Calculated properties

r2SCAN predicts that Cd5OS4 [I-4m2] (at a temperature of 300 K) has a κL of 5.9 W/(m K), a κL (isotopically pure) of 6.1 W/(m K), a lattice thermal conductivity at a grain size of 100 nm of 3.4 W/(m K), a lattice contribution to the thermal diffusivity of 3.6 mm²/s, an isochoric heat capacity per unit volume of 1.64 MJ/(m³ K) and a heat-capacity-weighted anharmonic phonon linewidth as a percentage of frequency of 1.3.

r2SCAN gives Sr2SiO3Cl2 [I4/m] (at a temperature of 300 K) a κL of 0.99 W/(m K), a κL (isotopically pure) of 0.99 W/(m K), a lattice thermal conductivity at a grain size of 100 nm of 0.85 W/(m K), a lattice contribution to the thermal diffusivity of 0.56 mm²/s, an isochoric heat capacity per unit volume of 1.77 MJ/(m³ K) and a heat-capacity-weighted anharmonic phonon linewidth as a percentage of frequency of 4.4.

r2SCAN gives Hf3N4 [Fd-3m] (at a temperature of 300 K) a κL of 12 W/(m K), a κL (isotopically pure) of 12 W/(m K), a lattice thermal conductivity at a grain size of 100 nm of 6.4 W/(m K), a lattice contribution to the thermal diffusivity of 5.1 mm²/s, an isochoric heat capacity per unit volume of 2.39 MJ/(m³ K) and a heat-capacity-weighted anharmonic phonon linewidth as a percentage of frequency of 1.8.

r2SCAN predicts that BaP2O6 [P212121] (at 600 K) has a lattice thermal conductivity κL in the a direction of 1.9 W/(m K), a phonon thermal conductivity along b of 0.75 W/(m K) and a lattice thermal conductivity along the c axis of 0.77 W/(m K).

r2SCAN gives VCrS3 [P2_1/m] (at a temperature of 300 K) a κL of 11 W/(m K), a κL (isotopically pure) of 11 W/(m K), a lattice thermal conductivity at a grain size of 100 nm of 6.6 W/(m K), a lattice contribution to the thermal diffusivity of 5.3 mm²/s, an isochoric heat capacity per unit volume of 2.09 MJ/(m³ K) and a heat-capacity-weighted anharmonic phonon linewidth as a percentage of frequency of 0.80.

r²SCAN+rVV10 predicts that NiCs2P2S6 [P2_1/c] (at a temperature of 300 K) has a lattice thermal conductivity κL in the a direction of 1.8 W/(m K), a phonon thermal conductivity along b of 0.69 W/(m K) and a lattice thermal conductivity along the c axis of 1.0 W/(m K).

r2SCAN gives Pd2La2AsPO2 [P4mm] (at a temperature of 600 K) (remark: metallic, and in good metals electrons carry most of the heat; the lattice part leaves out scattering by electrons, so may be too high) a κL of 1.6 W/(m K), a κL (isotopically pure) of 1.6 W/(m K), a lattice thermal conductivity at a grain size of 100 nm of 1.4 W/(m K), a lattice contribution to the thermal diffusivity of 0.70 mm²/s, an isochoric heat capacity per unit volume of 2.21 MJ/(m³ K) and a heat-capacity-weighted anharmonic phonon linewidth as a percentage of frequency of 7.5.

r2SCAN predicts that ZnMgAgF6 [C2/c] (at a temperature of 300 K) has a κL of 3.2 W/(m K), a κL (isotopically pure) of 3.2 W/(m K), a lattice thermal conductivity at a grain size of 100 nm of 2.6 W/(m K), a lattice contribution to the thermal diffusivity of 1.1 mm²/s, an isochoric heat capacity per unit volume of 2.85 MJ/(m³ K) and a heat-capacity-weighted anharmonic phonon linewidth as a percentage of frequency of 3.0.

r2SCAN predicts that MgZn3O4 [Cm] (at 600 K) has a lattice thermal conductivity κL in the a direction of 12 W/(m K), a phonon thermal conductivity along b of 14 W/(m K) and a lattice thermal conductivity along the c axis of 11 W/(m K).

r2SCAN predicts that MgPbO3 [R3c] (at a temperature of 300 K) has a lattice thermal conductivity κL in the a direction of 10 W/(m K), a phonon thermal conductivity along b of 10 W/(m K) and a lattice thermal conductivity along the c axis of 12 W/(m K).

r²SCAN+rVV10 gives FeMnS2 [P-4m2] (at a temperature of 300 K) a κL of 11 W/(m K), a κL (isotopically pure) of 11 W/(m K), a lattice thermal conductivity at a grain size of 100 nm of 6.4 W/(m K), a lattice contribution to the thermal diffusivity of 5.3 mm²/s, an isochoric heat capacity per unit volume of 1.98 MJ/(m³ K) and a heat-capacity-weighted anharmonic phonon linewidth as a percentage of frequency of 1.5.

r²SCAN+rVV10 predicts that In2ZnSe2S2 [C2] (at a temperature of 600 K) has a lattice thermal conductivity κL in the a direction of 3.0 W/(m K), a phonon thermal conductivity along b of 2.8 W/(m K) and a lattice thermal conductivity along the c axis of 2.7 W/(m K).

r²SCAN+rVV10 gives GaGeSb [P-3m1] (at 600 K) (remark: metallic, and in good metals electrons carry most of the heat; the lattice part leaves out scattering by electrons, so may be too high) a κL of 11 W/(m K), a κL (isotopically pure) of 11 W/(m K), a lattice thermal conductivity at a grain size of 100 nm of 5.5 W/(m K), a lattice contribution to the thermal diffusivity of 7.0 mm²/s, an isochoric heat capacity per unit volume of 1.53 MJ/(m³ K) and a heat-capacity-weighted anharmonic phonon linewidth as a percentage of frequency of 1.5.

r2SCAN predicts that RuAlSrO6 [P312] (at a temperature of 300 K) has a lattice thermal conductivity κL in the a direction of 3.7 W/(m K), a phonon thermal conductivity along b of 3.7 W/(m K) and a lattice thermal conductivity along the c axis of 2.3 W/(m K).

r²SCAN+rVV10 predicts that ordered Mg0.5Cd0.5Te [Pm] (at a temperature of 300 K) has a lattice thermal conductivity κL in the a direction of 1.4 W/(m K), a phonon thermal conductivity along b of 3.7 W/(m K) and a lattice thermal conductivity along the c axis of 1.6 W/(m K).

r2SCAN predicts that SrSnB2S6 [R-3] (at 300 K) has a κL of 1.4 W/(m K), a κL (isotopically pure) of 1.4 W/(m K), a lattice thermal conductivity at a grain size of 100 nm of 1.1 W/(m K), a lattice contribution to the thermal diffusivity of 0.94 mm²/s, an isochoric heat capacity per unit volume of 1.50 MJ/(m³ K) and a heat-capacity-weighted anharmonic phonon linewidth as a percentage of frequency of 3.5.

r²SCAN+U gives CoYF5 [C2/c] (at a temperature of 300 K) a lattice thermal conductivity κL in the a direction of 3.7 W/(m K), a phonon thermal conductivity along b of 2.1 W/(m K) and a lattice thermal conductivity along the c axis of 2.7 W/(m K).

r2SCAN gives La3LuBeS7 [P63] (at 600 K) a lattice thermal conductivity κL in the a direction of 0.86 W/(m K), a phonon thermal conductivity along b of 0.86 W/(m K) and a lattice thermal conductivity along the c axis of 1.4 W/(m K).

r2SCAN gives Sr3Sc(BO3)3 [R-3] (at 300 K) a lattice thermal conductivity κL in the a direction of 1.8 W/(m K), a phonon thermal conductivity along b of 1.8 W/(m K) and a lattice thermal conductivity along the c axis of 2.4 W/(m K).

r2SCAN predicts that GaAl3As4 [P-43m] (at 300 K) has a κL of 48 W/(m K), a κL (isotopically pure) of 49 W/(m K), a lattice thermal conductivity at a grain size of 100 nm of 16 W/(m K), a lattice contribution to the thermal diffusivity of 30 mm²/s, an isochoric heat capacity per unit volume of 1.62 MJ/(m³ K) and a heat-capacity-weighted anharmonic phonon linewidth as a percentage of frequency of 0.31.

r2SCAN gives MgO [P6_3/mmc] (at a temperature of 300 K) a κL of 22 W/(m K), a κL (isotopically pure) of 24 W/(m K), a lattice thermal conductivity at a grain size of 100 nm of 17 W/(m K), a lattice contribution to the thermal diffusivity of 6.7 mm²/s, an isochoric heat capacity per unit volume of 3.28 MJ/(m³ K) and a heat-capacity-weighted anharmonic phonon linewidth as a percentage of frequency of 0.97. In experiments on MgO (Fm-3m), the thermal conductivity is 37.7 W/(m K) (298 K).

r²SCAN+rVV10 predicts that orthorhombic Bi2Se3 (at a temperature of 300 K) has a κL of 0.92 W/(m K), a κL (isotopically pure) of 0.92 W/(m K), a lattice thermal conductivity at a grain size of 100 nm of 0.76 W/(m K), a lattice contribution to the thermal diffusivity of 0.64 mm²/s, an isochoric heat capacity per unit volume of 1.42 MJ/(m³ K) and a heat-capacity-weighted anharmonic phonon linewidth as a percentage of frequency of 3.8. Experiment gives Bi2Se3 (R-3m) a thermal conductivity of 1.34 W/(m K) (300 K).

r²SCAN+rVV10 predicts that AlGaMgTeSe3 [P1] (at a temperature of 300 K) has a lattice thermal conductivity κL in the a direction of 5.7 W/(m K), a phonon thermal conductivity along b of 5.9 W/(m K) and a lattice thermal conductivity along the c axis of 7.6 W/(m K).

r2SCAN gives MgZrPt2Sb2 [I-42d] (at 600 K) a lattice thermal conductivity κL in the a direction of 3.9 W/(m K), a phonon thermal conductivity along b of 3.9 W/(m K) and a lattice thermal conductivity along the c axis of 3.9 W/(m K).